r2SCAN+D3 predicts that perovskite potassium copper fluoride (I4/mcm, tetragonal) (remark: in its own antiferromagnetic order) has a total magnetic moment per atom of 0.0 μB per atom. DFT-HSE06 gives a 2D sheet of chromium sulfide chloride (CrSCl) (two monolayers stacked with a 180° twist, chlorine above chlorine) a total magnetic moment per atom of 1.0 μB per atom. r2SCAN+SOC predicts that L12 FePd3 (Pm-3m) has a total magnetic moment per atom of 1.1 μB per atom. When FePd3 (Pm-3m) is measured, the saturation moment per atom is 1 μB (Cu3Au type, approximate value). DFT-r2SCAN predicts that TlCrPuO6 (P-31c) has a total magnetic moment per atom of 0.6 μB per atom. DFT-r2SCAN predicts that KO<sub>4</sub>PaRb (I4mm, tetragonal) has a total magnetic moment per atom of 0.1 μB per atom. DFT-r2SCAN gives BiO<sub>3</sub>V (R3c, rhombohedral) (keeping the BiNiO<sub>3</sub> lattice) a total magnetic moment per atom of 0.4 μB per atom. DFT-HSE06 predicts that Fe3Se4 (Fd-3m) (remark: not the ground state) has a total magnetic moment per atom of 1.7 μB per atom. As measured, Fe3Se4 (C2/m) has a saturation moment per atom of 0.1286 μB (powder, experimental value quoted from Lambert-Andron 1969). revPBE gives rubidium iron molybdate (RbFeMo<sub>2</sub>O<sub>8</sub>) (P-3m1, trigonal) (remark: in its own antiferromagnetic order) a total magnetic moment per atom of 0.0 μB per atom. DFT-r2SCAN gives B<sub>8</sub>C<sub>4</sub>ScTi<sub>3</sub>V<sub>4</sub>W<sub>4</sub> (Amm2, orthorhombic) a total magnetic moment per atom of 0.0 μB per atom. r2SCAN+U predicts that BaO<sub>12</sub>W<sub>4</sub> (Im-3m, cubic) has a total magnetic moment per atom of 0.0 μB per atom. PBEsol+SOC gives MnMoCo2Ni4 (P4/mmm) (1 + 1 superlattice) a total magnetic moment per atom of 0.6 μB per atom. DFT-r2SCAN predicts that BMoRe (Fmmm, orthorhombic) has a total magnetic moment per atom of 0.0 μB per atom. DFT-r2SCAN gives Gd2Co7 (R-3m) a total magnetic moment per atom of 0.5 μB per atom. As measured, Gd2Co7 (phase not stated) has a saturation moment per atom of 0.267 μB. r2SCAN+U predicts that O3-type sodium ferrite has a total magnetic moment per atom of 0.0 μB per atom. As measured, it has a saturation moment per atom of 1.25 μB (in a saturating field, pulsed-field magnetization to 25 T). r2SCAN+rVV10 gives MnNa<sub>3</sub>Pu<sub>2</sub>Te<sub>6</sub> (C2/m, monoclinic) a total magnetic moment per atom of 1.2 μB per atom. DFT-r2SCAN gives CoGeNi (I4mm, tetragonal) a total magnetic moment per atom of 0.5 μB per atom.